DFT results

Crystal & Space group & Case & Method & Remark & Result & measured \\
\hline
SrVSi2O6 & C2/c & at 600 K & r²SCAN+U & - & lattice thermal conductivity 3.8 W/(m K); isotopically pure lattice thermal conductivity 3.8 W/(m K); lattice thermal conductivity in 100 nm grains 3.2 W/(m K); lattice thermal diffusivity 1.2 mm²/s; isochoric heat capacity 3.08 MJ/(m³ K); heat capacity weighted anharmonic linewidth percent of frequency 2.6 & - \\
Mg₂In₂Te₅ & P3̄m1 & at 300 K & r²SCAN+rVV10 & - & lattice thermal conductivity (a) 2.2 W/(m K); lattice thermal conductivity (b) 2.2 W/(m K); lattice thermal conductivity (c) 0.63 W/(m K) & - \\
BaSiAs2 & I-42d & at 600 K & r²SCAN+rVV10 & - & lattice thermal conductivity (a) 1.1 W/(m K); lattice thermal conductivity (b) 1.1 W/(m K); lattice thermal conductivity (c) 0.58 W/(m K) & - \\
BaAsSe₃ & P2₁/c & at 300 K & r²SCAN+rVV10 & - & lattice thermal conductivity (a) 0.85 W/(m K); lattice thermal conductivity (b) 0.80 W/(m K); lattice thermal conductivity (c) 1.1 W/(m K) & - \\
gamma-GaSe & R3m & at 300 K & r²SCAN+rVV10 & - & lattice thermal conductivity (a) 26 W/(m K); lattice thermal conductivity (b) 26 W/(m K); lattice thermal conductivity (c) 1.9 W/(m K) & GaSe (P-6m2): thermal conductivity 16.2 W/(m K) (single crystal, in the basal plane, 300 K, read from curves of Guseinov & Rasulov 1966), thermal conductivity 2 W/(m K) (single crystal, along c, 300 K, read from curves of Guseinov & Rasulov 1966) \\
ZrCuSiAs-type LaZnAsO & - & at 600 K & r²SCAN & - & lattice thermal conductivity 3.0 W/(m K); isotopically pure lattice thermal conductivity 3.0 W/(m K); lattice thermal conductivity in 100 nm grains 2.4 W/(m K); lattice thermal diffusivity 1.4 mm²/s; isochoric heat capacity 2.12 MJ/(m³ K); heat capacity weighted anharmonic linewidth percent of frequency 4.5 & - \\
AgPtIrO₆ & P3̄1c & at 300 K & r²SCAN & metallic, and in good metals electrons carry most of the heat; the lattice part leaves out scattering by electrons, so may be too high & lattice thermal conductivity (a) 13 W/(m K); lattice thermal conductivity (b) 13 W/(m K); lattice thermal conductivity (c) 3.4 W/(m K) & - \\
BaPdPtO₆ & P312 & at 600 K & r²SCAN & - & lattice thermal conductivity 2.9 W/(m K); isotopically pure lattice thermal conductivity 2.9 W/(m K); lattice thermal conductivity in 100 nm grains 2.5 W/(m K); lattice thermal diffusivity 1.1 mm²/s; isochoric heat capacity 2.53 MJ/(m³ K); heat capacity weighted anharmonic linewidth percent of frequency 2.5 & - \\